DFT results

| formula | symmetry | system | measured | functional | remark | result |
|---|---|---|---|---|---|---|
| Pt₇Te | Fm3̄m, no. 225 | (211) slab | - | r²SCAN+rVV10 | perhaps lowered by a distortion | specific surface energy 1.07 J m-2 |
| LaLu₀.₅Sc₀.₅O₃ | Pnma, no. 62 | random mixed crystal | - | HSE06 | - | calculated VBM–CBM gap 5.96 eV |
| PbSb2Te4 | R-3m | (10-110) surface, ending in Te over Sb | - | r²SCAN+rVV10 | - | surface relaxation Δz of the outer Te atoms (relative to the slab center, outward positive) -0.10 Å |
| Sr2Au4Ga3Bi | P-4m2 | - | - | r2SCAN | - | main component Vzz of the EFG tensor at Sr 1.82 ×10²¹ V/m²; quadrupole asymmetry parameter for strontium 0.71; size of the Sr NMR quadrupolar coupling CQ 13.4 MHz; highest nuclear quadrupole resonance frequency of strontium 2.15 MHz; main component Vzz of the EFG tensor at Bi -25.0 ×10²¹ V/m²; quadrupole asymmetry parameter for bismuth 0.00 |
| Co₂MgY₂ | Immm, no. 71 | - | - | r2SCAN | - | worst-axis ρ0λ 44.8 ×10⁻¹⁶ Ω m² |
| NbCo | Pm3̄m, no. 221 | at the lattice parameters of CoV | - | PBEsol+DMFT | - | largest local d moment surviving at long times in the paramagnet 0.454 μB; max. instantaneous d moment 1.733 μB; quasiparticle mass enhancement 1/Z 1.540 |
| CuLaO₃ | R3̄c, no. 167 | biaxially strained by +0.5% in the (0001) plane | unstrained CuLaO3 (R-3c): volume 11.54 Å³/atom (diffraction) | SevenNet-0 (machine-learned potential) | - | cell volume per atom 11.8 Å³ per atom |
| CoV₇ | I4/mmm, no. 139 | - | - | MACE-MPA-0 (machine-learned potential) | - | single-crystal elastic constant C44 45.78 GPa; Hill-averaged Poisson ratio 0.378; vL (polycrystal) 6.457 km/s; polycrystalline transverse sound velocity 2.857 km/s; Debye temperature (elastic) 408.6 K |
| BaSrBiF | P4/nmm | - | - | r2SCAN | - | harmonic mean of the directional hole effective masses 0.688 m_e |
| Ba2BiSbO6 | C2/m | electrons | - | HSE06 with spin–orbit coupling | - | thermoelectric power (TEP) at 600 K with doping of 1e+18 per cubic centimetre -566 uV/K; thermoelectric power (TEP) at 600 K with doping of 1e+19 per cubic centimetre -370 uV/K; thermoelectric power (TEP) at 600 K with doping of 1e+20 per cubic centimetre -196 uV/K; thermoelectric power (TEP) at 600 K with doping of 1e+21 per cubic centimetre -75 uV/K |
| Fe₂Ta₄N | Fd3̄m, no. 227 | (111) slab | - | r2SCAN | - | specific surface energy 2.71 J m-2 |
| rutile TiO₂ | P4₂/mnm, no. 136 | - | bulk modulus 216 GPa (rutile, isothermal) | vdW-DF2 | - | bulk modulus 195 GPa |